DFT results

| formula | space group | system | theory | average volume per atom [Å³/atom] | experimental value |
|---|---|---|---|---|---|
| CaGdTi2O6 | Pmn21 | - | r²SCAN | 11.4 | - |
| zinc-blende BP | F-43m | - | GGA-PBEsol | 11.5 | volume = 11.77 Å³/atom (diffraction) |
| sphalerite-type CdSe | - | +2.4% (001) biaxial strain | GGA-PBEsol | 28.5 | unstrained CdSe (P63mc): volume = 28.05 Å³/atom (diffraction) |
| Ca3AsCl3 | Pm-3m | - | LDA | 25.1 | - |